Computed values

Crystal; Space group; Case; observed; Method; Remark; Result
Ba3Sn4Bi4; Immm; -; -; r2SCAN+rVV10; -; "ε″ (interband, 0.5 eV) 36; ε″ (interband, 0.75 eV) 25; ε″ (interband, 1 eV) 24; ε″ (interband, 1.25 eV) 23; ε″ (interband, 1.5 eV) 20; ε″ (interband, 2 eV) 23"
FeCuLa₂O₆; No. 14; -; -; r2SCAN+U; -; atomic volume 11.8 A^3/atom
Mg₂Cu₃BiO₆; No. 12; -; -; HSE06 hybrid DFT; -; total magnetic moment per atom 0.00 Bohr magnetons per atom
Pt₂SrSb₂; No. 139; -; -; r2SCAN meta-GGA; -; "CIELAB lightness L* 81; color coordinate a* -6; CIELAB b* 2; C*_ab 7"
Zr₄SiC₂S; No. 187; -; -; r2SCAN meta-GGA; -; density of electronic states at ε_F 0.41 per eV per atom
Ra2CePdO6; Fm-3m; -; -; HSE06 hybrid DFT; -; computed band-gap energy 3.17 eV
Cr₅B₆; No. 65; nickel substituting for chromium (site 2 of 3), substituted fraction x = 1/20; -; DFT-LDA; -; mean density of states in a window of roughly ±0.4 eV centred on E_F 0.648 states/eV per atom
Fe4Ni2GeSi; P-4m2; -; -; r2SCAN meta-GGA; -; "real part of the dielectric function at 633 nm -0.66; Im(ε) at 633 nm 20"
rocksalt SrTe; No. 225; tellurium vacancy; -; HSE06 hybrid DFT; further charges may be stable; "(2+/+) CTL above the VBM 1.16 eV; (2+/+) CTL below the CBM 1.29 eV; (+/0) CTL above the VBM 2.06 eV; donor ionization energy (+/0) 0.38 eV"
Ir₄TaCe₂Si₃; No. 115; -; -; r2SCAN meta-GGA; -; "mean Bader basin volume V_Bader of Ce 18.7 Å³; mean Bader basin volume V_Bader of Ta 14.1 Å³; mean Bader basin volume V_Bader of Ir 22.5 Å³; mean Bader basin volume V_Bader of Si 11.9 Å³"
ThTlLiTe₃; No. 63; -; -; r2SCAN+rVV10; -; "closest Li–Te contact distance 2.74 Å; closest Th–Te contact distance 3.13 Å; closest Tl–Te contact distance 3.46 Å"
Ru₃FeV₂; No. 123; -; -; r2SCAN meta-GGA; -; "absorption cross section per unit volume of a small sphere in water from 400 to 700 nm 6.5 μm²/μm³; absorption cross section per unit volume of a small sphere in water from 700 to 1350 nm 2.8 μm²/μm³"
Sn2Ge2SSe3; Pm; -; -; rev-vdW-DF2; without LO-TO splitting; highest Γ-point phonon frequency 231 cm-1
Cu₃AsSe₂S₂; No. 42; -; -; HSE06 hybrid DFT; -; "computed smallest direct band-gap energy E_g,dir 0.28 eV; bandgap calculated with spin–orbit coupling (SOC) 0.09 eV; computed direct band gap with SOC 0.26 eV"
Ag₂TlF₆; No. 14; -; -; HSE06 hybrid DFT; -; computed energy gap for one spin direction 3.01 eV
Au₂Pd₃Ba; No. 191; -; -; r2SCAN meta-GGA; -; bulk resistivity times mean free path along the axis where the product is largest 28.0 ×10⁻¹⁶ Ω m²
FeSr₂N₂; No. 2; -; -; r2SCAN meta-GGA; -; "effective electron mass along a direction 8° from [010] 1.1 m0; effective mass m_n* for electrons 20° away from the a axis 12 m0"
Zn₇Ba₃O₁₀; No. 47; -; -; r2SCAN meta-GGA; without LO-TO splitting; highest Γ-point phonon frequency 582 cm-1
Sr2MgRh3Zn4; P-4m2; -; -; r2SCAN meta-GGA; -; "ε″ (interband, 3 eV) 11; ε″ (interband, 5 eV) 3.0"
MoInMg₂O₆; No. 1; -; -; r2SCAN+U and HSE06; -; "maximum TSM electromechanical coupling k² 7.9 %; maximum e_31,f of a clamped film 1.51 C/m²; maximum harvesting FOM (e_31,f)²/(ε_0ε_r) 12.7 GPa"
Pd₂NiMn; No. 123; -; -; r2SCAN meta-GGA; -; "ε″ (interband, 3 eV) 14; ε″ (interband, 5 eV) 5.3"
scheelite-type VHoO₄; -; at a temperature of 600 K; -; r2SCAN meta-GGA; -; "a-axis lattice thermal conductivity 3.7 W/(m K); κ_ph ∥ b 3.7 W/(m K); κ_L,c 3.2 W/(m K)"
V₂FeAg₃O₈; No. 15; -; -; r2SCAN meta-GGA; -; formation energy per atom -1.66 eV/atom
V₂ThSrO₆; No. 11; -; -; r2SCAN+U; -; "elastic shear modulus 79 GPa; Young's modulus 206 GPa"
LaCuAsP; Imm2; -; -; r2SCAN meta-GGA; -; "mean energy of the filled arsenic 4s states measured from the Fermi level -11.27 eV; As 4p PDOS per atom integrated over occupied states 3.7; mean energy of the filled arsenic 4p states measured from the Fermi level -3.41 eV; P 3p PDOS per atom integrated over occupied states 3.7; mean energy of the filled phosphorus 3p states measured from the Fermi level -3.57 eV"
CuNCO; No. 6; -; -; rev-vdW-DF2; -; incompressibility 35 GPa
GaBaH₅; No. 4; -; -; r2SCAN meta-GGA; -; formation energy per atom -0.34 eV/atom
cubic Laves phase Zn₂Mg; -; -; Zn2Mg (P63/mmc): volume = 16.23 Å³/atom (diffraction); r2SCAN meta-GGA; -; atomic volume 16.0 A^3/atom
PbTiO₃/Pb₀.₅Sr₀.₅HfO₃ heterojunction, pseudomorphic on KTaO₃(001); -; -; -; a dielectric-dependent hybrid + SOC; -; "valence band offset E_v(PbTiO3) − E_v(Pb0.5Sr0.5HfO3) 0.382 eV; computed E_g(PbTiO₃) 2.368 eV; computed E_g(Pb0.5Sr0.5HfO3) 3.877 eV"
Zn₂Hg₂BeS₅; No. 160; -; -; DFT (PBEsol); -; "orientationally averaged effective hole mass (harmonic average) 0.322 m0; polycrystalline shear modulus in the Voigt-Reuss-Hill approximation 25.73 GPa; E_VRH 68.79 GPa; c11 95.19 GPa; c12 50.81 GPa"
A-site-ordered perovskite Ru₄Cu₃SrO₁₂; -; -; -; r2SCAN meta-GGA; -; incompressibility 234 GPa
IrRb₂F₆; No. 164; -; -; r2SCAN meta-GGA; -; E(VB) − E(VB−1) in the spin channel of the valence-band maximum 0.00 eV